Calculations on CuPb2F6 [I4/mmm] with DFT-r2SCAN yield a heat of formation of -2.31 eV per atom. With r2SCAN, with polar phonons by Feynman's polaron, we obtain for BeSO4 [I-4] an electron large-polaron effective mass of 0.813 m₀. Calculations on PtRb2C2 [P-3m1] (under biaxial strain of -1.5% in the (0001) plane) with PET-OMat-S (machine-learned potential) yield a V/N of 26.3 Å3/atom. When unstrained PtRb2C2 (P-3m1) is measured, the volume is 26.08 Å³/atom (diffraction). With GW (G0W0@PBE), we obtain for LiHF2 (lithium bifluoride) [R-3m] a computed Eg^dir of 12.72 eV. Calculations on NaSbTeSe [Pm] with DFT-r2SCAN yield a magnetic moment per atom of 0.00 μB/atom. With MACE-MPA-0 (machine-learned potential), we obtain for Ba4HfZr3O12 [Im-3m] a compression modulus of 152 GPa. Calculations on CrCo2Br6 [Pc] with r2SCAN+U+rVV10 yield a ρ of 4.89 g/cm³ and an E_hull (compound itself excluded from the hull) of 61 meV per atom. Calculations on Ti3NbCN3 [P4mm] with DFT-PBEsol yield a N(E) within ~0.2 eV of EF of 0.376 states/eV per atom, an arithmetic mean of the Voigt and Reuss shear moduli of 196.8 GPa, an isotropic Young's modulus in the Voigt–Reuss–Hill (VRH) scheme of 484.8 GPa, a C11 of 538.8 GPa, a C12 of 242.1 GPa and a C13 of 116.0 GPa.